| compound | symmetry | case | method | remark | result | experiment |
|---|---|---|---|---|---|---|
| lanthanum manganese aluminum germanide La3MnAl3Ge2 | P-62m | - | r²SCAN | - | formation energy from the elements -0.67 eV atom⁻¹ | - |
| Pb2Cu3O2(NO3)2(SeO3)2 | Cmc2_1 | - | r2SCAN+rVV10 | - | Pugh's ratio B/G 2.79; speed of longitudinal sound waves 3.73 km s⁻¹; vt 1.83 km s⁻¹; mean sound velocity vm 2.06 km s⁻¹; Debye temperature θD 251 K; minimal lattice thermal conductivity (k_min) 0.69 W/m·K | - |
| I4/mmm WSi2(001) on Pbca PdSe2(001) | - | - | r2SCAN+rVV10 with HSE06 band edges | this method failed a lab check: a barrier's change between two metals on one substrate | Schottky barrier to the valence band 0.35 eV | - |
| V-Pd-Pt compound VPd2Pt | P4/mmm | biaxial ε∥ = -1.6%, (100) plane | PBEsol | - | cell volume per atom 14.0 A^3/atom | - |
| Y6GaSe3S2 | C2/m | - | r2SCAN+rVV10 | - | mass per unit volume 5.40 g/cm³; formation energy with respect to competing phases 1 meV/atom; cohesive energy of the solid 5.58 eV atom⁻¹; N(EF) 0.35 per eV per atom | - |
| ZnP2 (zinc diphosphide) | Pna2_1 | - | r²SCAN | - | Froehlich coupling parameter of the electron polaron 0.155; polaron binding energy for electrons 5.0 meV; electron effective mass including polaronic renormalisation 0.51 m₀; Fröhlich α (holes) 0.161; Eb (hole polaron) 5.2 meV; h⁺ polaron eff. mass 0.51 m₀ | - |
| AgNO2 (silver nitrite) | Imm2 | - | r2SCAN+rVV10 | - | average Bader volume of Ag 18.1 Å^3; average Bader volume of N 8.7 Å^3; average Bader volume of O 12.2 Å^3 | - |
| lithium aluminum germanide LiAlGe7 | P-43m | - | r²SCAN | - | mass per unit volume 4.66 g/cm³; formation energy with respect to competing phases 46 meV/atom; cohesive energy of the solid 3.66 eV atom⁻¹; N(EF) 0.01 per eV per atom | - |
| ytterbium iron aluminum silicide Yb5Fe4Al17Si6 | P4/mmm | - | r²SCAN | - | modulus of rigidity 69.2 GPa; Young's modulus E 166 GPa; Poisson's ratio ν 0.20; mass per unit volume 5.49 g/cm³; K 91.0 GPa; elastic anisotropy (universal index) 0.18 | - |
| shirokshinite (K0.5Na0.5MgSi2O5F) | - | - | SOGGA11 | - | calculated minimum direct band gap 6.468 eV | - |
| SrSc3As3 | C2/m | - | r²SCAN | - | formation energy from the elements -1.38 eV atom⁻¹ | - |
| Mn2Fe3Ni5 | P4/mmm | - | MEAM (force field) | - | softest optical mode frequency at q = 0 (negative if unstable) 51.67 cm^-1 | - |
| zirconium (0001) on a K-terminated cubic perovskite-structured potassium magnesium fluoride (001) substrate | - | - | r2SCAN+rVV10 | - | metal–substrate distance 2.72 Å | - |
| MgTaCoIr | F-43m | (111) surface, ending in half a plane of Co over Ta and, on the other side, ending in half a plane of Co over Mg | r²SCAN | - | γ_avg 2.45 J/m²; half the trace of the mean surface stress tensor (tensile positive) 2.0 N/m | - |
| Mg-La-Y-Al compound MgLaYAl | F-43m | - | MACE-MPA-0 (machine-learned potential) | - | formation energy from the elements -0.28 eV atom⁻¹ | - |
| Ti2TaMoNb2C6 | C2 | - | PET-OMat-S (machine-learned potential) | - | formation energy from the elements -0.61 eV atom⁻¹ | - |
| rubidium scandium sulfide RbScS2 | R-3m | free holes | HSE06 + spin-orbit coupling | - | thermoelectric power at room temperature and a carrier density of 1e+18 cm⁻³ 516 uV/K; thermoelectric power at room temperature and a carrier density of 1e+19 cm⁻³ 324 uV/K; thermoelectric power at room temperature and a carrier density of 1e+20 cm⁻³ 165 uV/K; thermoelectric power at room temperature and a carrier density of 1e+21 cm⁻³ 41 uV/K | - |
| Cr3S4-type tricobalt tetraselenide | - | - | r2SCAN+rVV10 | - | cell volume per atom 16.6 A^3/atom | volume 16.40 Å³/atom (diffraction) |
| cesium palladium uranium sulfide Cs2Pd4U6S17 | P4/mnc | - | r²SCAN | - | 5p-projected electron count per Cs site in the occupied bands 6.0; barycentre of the filled part of the Cs 5p band referenced to the valence band edge Ev -8.32 eV; 4d-projected electron count per Pd site in the occupied bands 8.8; barycentre of the filled part of the Pd 4d band referenced to the valence band edge Ev -3.31 eV; 6d-projected electron count per U site in the occupied bands 2.4; 5f-projected electron count per U site in the occupied bands 2.8 | - |
| Be3AlAsTe3 | Pmn21 | - | HSEsol | - | electronic part of the relative permittivity (εel) 7.38; lowest zone-centre optical mode frequency 66 cm^-1; max. Gamma-point phonon frequency (incl. LO/TO splitting) 557 cm^-1 | - |
| niobium sulfide Nb2S9 | P-1 | electron transport | HSE06 + spin-orbit coupling | - | maximum S²σ/τ at room temperature 11 ×10¹⁰ W/(m K² s) | - |
| Sc-Pt-Zn compound Sc3Pt2Zn3 | P-62m | - | r²SCAN | - | shortest Zn–Zn bond length 2.71 Å; Sc–Pt nearest-neighbor distance 2.72 Å | - |
| Sr-Rh-Pd-Ga compound SrRhPd2Ga4 | R-3m | - | r²SCAN | - | bulk resistivity times mean free path along the axis where the product is largest 38.0 ×10⁻¹⁶ Ω m² | - |
| La-Ni compound LaNi | Cmcm | biaxial ε∥ = +1%, (001) plane | PBEsol+DMFT | - | largest local d moment surviving at long times in the paramagnet 0.035 μ_B; largest instantaneous d-shell magnetic moment 1.006 μ_B; m*/m_band 1.131 | - |
| Cu2HgGeTeS3 | Cm | - | r²SCAN | - | mass per unit volume 5.91 g/cm³; formation energy with respect to competing phases 73 meV/atom; cohesive energy of the solid 3.20 eV atom⁻¹ | - |
| La-Mg-Pd compound La3Mg4Pd4 | Immm | - | r²SCAN | - | interband part of Im ε(ω) at a photon energy of 3 eV 9.9; interband part of Im ε(ω) at a photon energy of 5 eV 5.3 | - |
| barium indium oxide Ba8In8O19 | Cm | - | r²SCAN | signs depend on the cell's orientation | piezoelectric coefficient d31 3.2 pC/N; piezoelectric coefficient d32 -5.0 pC/N; piezoelectric coefficient d33 0.0 pC/N; piezoelectric coefficient d35 2.5 pC/N | - |
| Fr2YAgF6 | Fm-3m | - | r2SCAN shifted to the HSE06 gap | - | RI (long-wavelength limit) 1.58; electronic part of the relative permittivity (εel) 2.49; n(589 nm) 1.59; Abbe number 77; photon energy at which the direct absorption coefficient reaches 1 μm⁻¹ 6.32 eV; calculated absorption onset relative to the band gap 1.15 eV | - |
| Cu-Bi compound CuBi | Pmma | - | vdW-DF3-opt2 | - | DOS within ~0.2 eV of EF 0.332 states/eV per atom | - |
| barium copper iridium oxide Ba2CuIrO6 | I4/m | - | r²SCAN | - | root mean square atomic displacement (O, ∥ c, 298 K) 0.105 Å; O RMS displacement ⊥ c at 298 K 0.090 Å | - |
| barium strontium rhodium oxide BaSrRhO3 | C2/m | - | HSE06 | - | calculated band gap in one spin channel 2.73 eV | - |
| SrHCl (strontium hydride chloride) | P4/nmm | T/K = 600 | r²SCAN | - | frequency at 50% cumulative lattice thermal conductivity for 100 nm grains 83 cm^-1; frequency at 90% cumulative lattice thermal conductivity for 100 nm grains 150 cm^-1 | - |